DFT results

| crystal | space group | system | method | remark | result | experimental value |
|---|---|---|---|---|---|---|
| hexagonal Cu2SnSb | P-6m2 | cell parameters taken from Ni2SnSb | AM05 | - | near-Fermi-level density of states (DOS, window half-width ≈ 0.2 eV) 0.343 states/eV per atom | - |
| tetragonal Hf4NbIn3 | P4/mmm | - | r2SCAN meta-GGA | - | imaginary part of the interband dielectric function at 0.5 eV 48; imaginary part of the interband dielectric function at 0.75 eV 46; imaginary part of the interband dielectric function at 1 eV 33; imaginary part of the interband dielectric function at 1.25 eV 30; imaginary part of the interband dielectric function at 1.5 eV 29; imaginary part of the interband dielectric function at 2 eV 23 | - |
| CoAgNi5 | R3m | - | SevenNet-0 (machine-learned potential) | - | ΔE_f 0.14 eV/atom | - |
| CaCuO2 | P4/mmm | +3% biaxial strain in the (100) plane, other dimensions held | HSE06 hybrid DFT | - | wavenumber of the lowest-lying optical phonon at the Brillouin zone centre (negative if imaginary) 115.8 cm^-1 | - |
| monoclinic RuSb4 | C2/m | - | r2SCAN meta-GGA | - | shear modulus 49 GPa; elastic modulus 124 GPa | - |
| tetragonal Li2MgNiO4 | I4/mmm | - | r2SCAN meta-GGA | - | largest local moment 0.85 μB; magnetization 0.00 T; unsigned degree of spin polarisation at E_F 0.00 %; lowest energy among non-FM spin configurations, referenced to FM -16.7 meV per magnetic atom | - |
| triclinic Ho2Zn(SO4)2(TeO3)2 | P-1 | - | r2SCAN meta-GGA | - | max. phonon frequency 1228 cm^-1; ω_LO,max at Γ 1228 cm^-1; DOS-weighted average phonon frequency ω_av 424 cm^-1; Debye temperature from the mean phonon frequency 813 K; widest gap in the phonon density of states 202 cm^-1; ZPE 78.8 meV atom⁻¹ | - |
| tetragonal Ga2NpCl6 | P42/mnm | - | r2SCAN+U | - | Ga 4s electron count per atom (filled states) 1.9; Ga 4s-band center vs. VBM (occupied states) -2.81 eV; Ga 4p electron count per atom (filled states) 0.8; Np 6d electron count per atom (filled states) 2.1; Np 5f electron count per atom (filled states) 3.8; Np 5f-band center vs. VBM (occupied states) -1.87 eV | - |
| monoclinic ZrTi2SeS5 | Cm | - | rev-vdW-DF2 | - | volume per atom 20.5 Å^3/atom | - |
| Li3PaTi4O12 | Im-3 | - | r2SCAN meta-GGA | - | density of states effective mass for electrons 0.97 m_e; effective conduction band density of states (300 K) 2.4e+19 cm⁻³; energy separation to the next conduction band 0.62 eV; effective mass (holes) 1.1 m_e; hole DOS mass m_dh 2.3 m_e; effective valence band density of states (300 K) 8.8e+19 cm⁻³ | - |
| rhombohedral Pb2CdSnTe4 | R-3m | - | DFT (PBEsol) | without LO-TO splitting | highest phonon wavenumber at q = 0 (without LO–TO splitting) 129 cm^-1 | - |
| β′-lithium nickel phosphate | - | - | r2SCAN+U shifted to the HSE06 gap | - | refractive index n_a at 589 nm 1.74; index of refraction for b-polarized light (589 nm) 1.75; refractive index along the c axis at 589 nm 1.74 | LiNiPO4 (Pnma): refractive index 1.709 (single crystal, at 632.8 nm, middle principal value, Brewster angle), refractive index 1.713 (single crystal, at 632.8 nm, greatest principal value, Brewster angle) |
| monoclinic Y2Sc2Rh | C2/c | - | r2SCAN meta-GGA | - | magnetic moment on the yttrium atom 0.12 μB; magnetic moment on the scandium atom 0.07 μB | - |
| CaVP2O7 | P-1 | - | r2SCAN+U | - | mean V spin moment together with the spin it induces in its surroundings 3 μB | - |
| Mn2ZnC | P63/mmc | - | PBEsol+DMFT | - | largest lasting magnetic moment of any d shell in the paramagnetic regime 1.696 μB; instantaneous d-shell moment (maximum over sites) 2.489 μB; quasiparticle mass enhancement factor m*/m_b 4.218 | - |
| monoclinic CrSn(PO4)2 | P21/m | temperature: 300 K | r2SCAN+U | - | median mean free path of heat-carrying phonons 37 nm; thermal-conductivity-weighted median phonon group velocity 2.8 km s⁻¹; median relaxation time of heat-carrying phonons 12 ps | - |
| trigonal Pb2CdI6 | P-31m | (0001) in-plane biaxial strain of -1.5% | r2SCAN-L | - | calculated energy gap 2.59 eV | - |
| hexagonal YNi3Mn2 | P6/mmm | - | DFT (PBEsol) | - | wavenumber of the lowest-lying optical phonon at the Brillouin zone centre (negative if imaginary) 65.23 cm^-1 | - |
| BaReF6 | R-3 | - | HLE17 | - | total magnetic moment per atom 0.38 Bohr magnetons per atom | - |
| tetragonal La5Tl3 | I4/mcm | (1 1 0) surface, terminated by La2Tl2 over 2 La and, on the other side, terminated by 2 La over Tl | r2SCAN meta-GGA | - | γ_avg 0.92 J/m2; average isotropic surface stress (positive = tensile) 0.7 N/m | - |
| h-BN | P63/mmc | B on N's site next to Mg on B's site | HSE06 hybrid DFT | B_N(+1) may not be converged | association energy for (B_{N}–Mg_{B})^{+2} from B_{N}^{+1} + Mg_{B}^{+1} (positive if bound) 6.50 eV | - |
| CdHfTeO6 | P-31c | - | r2SCAN meta-GGA | - | ΔE_f -2.02 eV/atom | - |
| tetragonal K2TiH5 | P4/mmm | cell parameters taken from K2CrH5 | DFT (PBEsol) | - | near-Fermi-level density of states (DOS, window half-width ≈ 0.4 eV) 0.473 states/eV per atom; highest phonon frequency at q = 0 for the cell used in the calculation 2214 cm^-1 | - |
| trigonal TlSc(SO4)2 | P-3m1 | - | r2SCAN meta-GGA | - | EFG V_zz (S) -3.39 ×10²¹ V/m²; (V_xx − V_yy)/V_zz at the S site 0.00; S quadrupolar coupling constant C_Q (absolute value) 5.68 MHz; maximum sulfur nuclear quadrupole resonance (NQR) frequency 2.84 MHz | - |